First-principles data

Ba2IrPtAl4 [Amm2] | r2SCAN | distance to the convex hull: 0.0 meV atom⁻¹ | cohesive energy of the solid: 4.68 eV atom⁻¹ | electronic density of states at the Fermi level N(E_F): 0.57 per eV per atom | bare linear specific-heat coefficient γ_b: 10.80 mJ/(mol K²) | ρ: 6.58 g/cm3 | E_form (SOC): -0.766 eV atom⁻¹
orthorhombic LaRhO3 | r2SCAN | heat capacity C_v at 50 K: 17.0 J/(mol K) | heat capacity C_v at 100 K: 44.5 J/(mol K) | heat capacity C_v at 200 K: 81.5 J/(mol K) | heat capacity C_v at 298 K: 100.0 J/(mol K) | heat capacity C_v at 600 K: 117.5 J/(mol K) | heat capacity C_v at 1000 K: 122.0 J/(mol K)
Cd2Ni3Si [R-3m] | PBEsol+DMFT | γ_el: 4.848 mJ/(mol K²)
Sr16PdSn7O32 [P2/m], temperature: 300 | PET-OMAD, anharmonic (SCPH), at 300 K, on a structure that the potential relaxed and DFT didn't | volume at 300 K from SCPH with a machine-learned potential: 14.81 Å³/atom | lattice vibrational entropy at T = 300 K (SCPH, ML force field): 1411 J/(mol K)
CuGe2P3 [Cc] | r2SCAN | heat capacity C_v at 50 K: 27.0 J/(mol K) | heat capacity C_v at 100 K: 66.0 J/(mol K) | heat capacity C_v at 200 K: 112.8 J/(mol K) | heat capacity C_v at 298 K: 130.8 J/(mol K) | heat capacity C_v at 600 K: 144.6 J/(mol K) | heat capacity C_v at 1000 K: 147.6 J/(mol K); vs measured: CuGe2P3 (phase not stated): heat capacity 130 J/(mol K) (300 K)
BaPd3Ag2 [P6/mmm] | r2SCAN | distance to the convex hull: 4 meV atom⁻¹ | cohesive energy of the solid: 3.72 eV atom⁻¹ | electronic density of states at the Fermi level N(E_F): 0.33 per eV per atom | bare linear specific-heat coefficient γ_b: 4.74 mJ/(mol K²) | ρ: 9.10 g/cm3
Y2Ir2Ga [Immm] | r2SCAN | distance to the convex hull: 0.0 meV atom⁻¹ | cohesive energy of the solid: 6.01 eV atom⁻¹ | electronic density of states at the Fermi level N(E_F): 0.50 per eV per atom | bare linear specific-heat coefficient γ_b: 5.90 mJ/(mol K²) | ρ: 10.44 g/cm3 | E_form (SOC): -0.929 eV atom⁻¹
CaMg2F6 [C2/m] | r2SCAN | S_vib(50 K): 11.7 J/(mol K) | S_vib(100 K): 47.7 J/(mol K) | S_vib(200 K): 128.7 J/(mol K) | S_vib(298 K): 196.2 J/(mol K) | S_vib(600 K): 337.5 J/(mol K) | S_vib(1000 K): 449.1 J/(mol K)
Nb2Ru2Al [C2/m] | PBEsol+DMFT | γ_el: 11.085 mJ/(mol K²)
Mg7Sn [P-6m2] | r2SCAN | distance to the convex hull: 54 meV atom⁻¹ | cohesive energy of the solid: 1.95 eV atom⁻¹ | electronic density of states at the Fermi level N(E_F): 0.43 per eV per atom | bare linear specific-heat coefficient γ_b: 8.08 mJ/(mol K²) | ρ: 2.66 g/cm3 | E_form (SOC): -0.043 eV atom⁻¹
Rb2Np2TiS6 [C2/m] | r2SCAN+rVV10 | distance to the convex hull: 61 meV atom⁻¹ | cohesive energy of the solid: 4.96 eV atom⁻¹ | electronic density of states at the Fermi level N(E_F): 0.10 per eV per atom | bare linear specific-heat coefficient γ_b: 2.5 mJ/(mol K²) | ρ: 4.79 g/cm3 | E_form (SOC): -1.751 eV atom⁻¹
Ti6PdZn [Pm-3] | r2SCAN | distance to the convex hull: 10 meV atom⁻¹ | cohesive energy of the solid: 4.44 eV atom⁻¹ | electronic density of states at the Fermi level N(E_F): 1.00 per eV per atom | bare linear specific-heat coefficient γ_b: 18.80 mJ/(mol K²) | ρ: 5.92 g/cm3
TiCd2 [P4/nmm] | PBEsol+DMFT | γ_el: 6.033 mJ/(mol K²)
Nb7P4 [C2/m] | r2SCAN | distance to the convex hull: 0.0 meV atom⁻¹ | cohesive energy of the solid: 6.30 eV atom⁻¹ | electronic density of states at the Fermi level N(E_F): 0.53 per eV per atom | bare linear specific-heat coefficient γ_b: 13.8 mJ/(mol K²) | ρ: 7.41 g/cm3
SrCaTe2 [R-3m] | PBEsol | entropy at 298.15 K: 172.64 J/(mol K)
Fe6GaAl [P4/mmm] | r2SCAN | distance to the convex hull: 7 meV atom⁻¹ | cohesive energy of the solid: 4.45 eV atom⁻¹ | electronic density of states at the Fermi level N(E_F): 0.40 per eV per atom | bare linear specific-heat coefficient γ_b: 7.44 mJ/(mol K²) | ρ: 7.42 g/cm3
ZnTe | r2SCAN+rVV10 | equilibrium volume at 300 K: 28.36 Å³/atom | density at 300 K: 5.65 g/cm3 | static-lattice bulk modulus: 52 GPa | B(0 K): 52 GPa | B(300 K): 51 GPa | isobaric heat capacity at 300 K: 48.4 J/(mol K); vs measured: volume 28.22 Å³/atom (diffraction), density 5.72 g/cm³ (zincblende, 300 K), bulk modulus 51 GPa (cubic ZnS type, mean cation polyhedral modulus, equals crystal's by symmetry), heat capacity 49.48 J/(mol K) (298 K, from fit to measured heat capacities, calorimetry)
AlB2 [P6/mmm] | r2SCAN | coefficient of linear expansion at 300 K averaged over the three principal axes: 9.483 ppm/K | Grüneisen parameter at 300 K: 1.734 | heat capacity at 300 K under constant pressure: 48.09 J/(mol K) | entropy at 298.15 K: 35.19 J/(mol K); vs measured: heat capacity 43.64 J/(mol K) (298.15 K), standard entropy 34.73 J/(mol K) (298.15 K)
RhNiGe [F-43m] | PBEsol+DMFT | γ_el: 4.578 mJ/(mol K²)
Ca3GaP3 [Cmce] | r2SCAN | S_vib(50 K): 15.4 J/(mol K) | S_vib(100 K): 60.9 J/(mol K) | S_vib(200 K): 147.0 J/(mol K) | S_vib(298 K): 208.6 J/(mol K) | S_vib(600 K): 324.8 J/(mol K) | S_vib(1000 K): 413.0 J/(mol K)
CuAu3 [I4/mmm] | r2SCAN | distance to the convex hull: 17 meV atom⁻¹ | cohesive energy of the solid: 3.56 eV atom⁻¹ | electronic density of states at the Fermi level N(E_F): 0.26 per eV per atom | bare linear specific-heat coefficient γ_b: 2.44 mJ/(mol K²) | ρ: 16.82 g/cm3 | E_form (SOC): -0.027 eV atom⁻¹; vs measured: CuAu3 (phase not stated): formation enthalpy -16.1 kJ/mol (298 K)
VTe3 [P21/m] | r2SCAN+rVV10 | distance to the convex hull: 135 meV atom⁻¹ | cohesive energy of the solid: 3.39 eV atom⁻¹ | electronic density of states at the Fermi level N(E_F): 0.44 per eV per atom | bare linear specific-heat coefficient γ_b: 4.16 mJ/(mol K²) | ρ: 6.45 g/cm3 | E_form (SOC): -0.273 eV atom⁻¹
Ge3SiO8 [C2/m] | PET-OMAD-S (machine-learned potential) | lowest Γ-point phonon frequency excluding acoustic modes (imaginary reported as negative): 150.9 1/cm | coefficient of linear expansion at 300 K averaged over the three principal axes: 5.285 ppm/K | Grüneisen parameter at 300 K: 1.188 | heat capacity at 300 K under constant pressure: 200.9 J/(mol K) | entropy at 298.15 K: 151.8 J/(mol K)
ScCo2In [Pmma] | r2SCAN | distance to the convex hull: 4 meV atom⁻¹ | cohesive energy of the solid: 4.25 eV atom⁻¹ | electronic density of states at the Fermi level N(E_F): 0.54 per eV per atom | bare linear specific-heat coefficient γ_b: 5.12 mJ/(mol K²) | ρ: 6.96 g/cm3